First-principles data

Within WC, BN (F-43m) (at 12 GPa) is found to have a theoretical VBM–CBM gap of 4.45 eV. Experimentally, BN (cubic, F-43m) at ambient pressure has a band gap of 6.0 eV (uncertainty 0.5 eV, X-ray emission spectra).

Within HSE06@PBE, fluorite CdF2 (Fm-3m) is found to have a theoretical VBM–CBM gap of 5.09 eV. As measured, it has a band gap of 7.8 eV (an indirect gap, at an unstated temperature).

trigonal Ag₃InC₆N₆ (No. 162) was studied in r2SCAN, where its theoretical VBM–CBM gap equals 2.64 eV.

rock-salt CaSe (Fm-3m) (+2.25% uniaxial strain along [001], other dimensions held) was studied in optB88-vdW, where its theoretical VBM–CBM gap equals 2.08 eV. Experimentally, unstrained CaSe (NaCl type, Fm-3m) has a band gap of 3.85 eV (single crystal, 2 K, indirect, X conduction band to Γ valence band).

Within PBEsol, BPSe4 (I-4) is found to have a theoretical VBM–CBM gap of 0.91 eV.

Within HSE06, tetragonal calcium fluoride hydride (No. 131) is found to have a theoretical VBM–CBM gap of 5.05 eV.

Within HSE06, orthorhombic Fe₄NaS₄ (No. 65) is found to have a theoretical VBM–CBM gap of 0.78 eV.

Within PBE0@PBE, orthorhombic ordered Cd₀.₂₅Zn₀.₇₅O (No. 38) is found to have a theoretical VBM–CBM gap of 2.67 eV. Experiment gives Cd0.25Zn0.75O (alloy, P63mc) a band gap of 2.46 eV (film, near-band-edge luminescence).

Within GW (G0W0 from PBE), cubic digold sulfide (No. 224) (-1% biaxial strain in the (001) plane) is found to have a theoretical VBM–CBM gap of 2.45 eV.

Within r2SCAN, hexagonal La2O3 (P-3m1) is found to have a theoretical VBM–CBM gap of 4.23 eV. Experiment gives it a band gap of 5.8 eV (hexagonal).

Within r2SCAN+SOC, tetragonal Al₅MoTaTi (No. 123) is found to have a theoretical VBM–CBM gap of 0.00 eV.

Within PBEsol, O3-sodium cobalt oxide (No. 166) is found to have a theoretical VBM–CBM gap of 0.83 eV.

trigonal Nb₂PTe₂ (No. 164) was studied in r2SCAN+rVV10, where its theoretical VBM–CBM gap equals 0.00 eV.

kesterite copper zinc tin sulphide was studied in HSE06, where its theoretical VBM–CBM gap equals 1.34 eV.

Within r2SCAN, orthorhombic TlAuBa₂ (No. 63) is found to have a theoretical VBM–CBM gap of 0.00 eV.

Within HSE06, K2PdCl4 (P4/mmm) is found to have a theoretical VBM–CBM gap of 3.14 eV. When K2PdCl4 (P4/mmm) is measured, the optical gap is 1.83 eV (single crystal, 8 K, optical absorption).

Within HSE06, orthorhombic CrLaOTe₂ (No. 62) is found to have a theoretical VBM–CBM gap of 0.67 eV.

Cs4Sn2Bi3As (Cm) was studied in HSE06, where its theoretical VBM–CBM gap equals 0.95 eV.

orthorhombic selenious anhydride (No. 64) was studied in HSE06, where its theoretical VBM–CBM gap equals 5.10 eV.

CaAlB3O7 (Cmme) was studied in an optimally tuned hybrid, where its theoretical VBM–CBM gap equals 9.02 eV.

trigonal In₃Pd₂ (No. 164) was studied in PBEsol, where its theoretical VBM–CBM gap equals 0.00 eV.

Within HSE06, WNSCl (C2) is found to have a theoretical VBM–CBM gap of 0.21 eV.

Within HSE06, orthorhombic LaTl₂Br₅ (No. 63) is found to have a theoretical VBM–CBM gap of 3.98 eV.

Within PBE+D3, CsCl-type ZnAu (+1% uniaxial strain along [111]) is found to have a theoretical VBM–CBM gap of 0.00 eV. As measured, unstrained ZnAu (CsCl type, Pm-3m) has a band gap of 0 eV (a metal, no gap).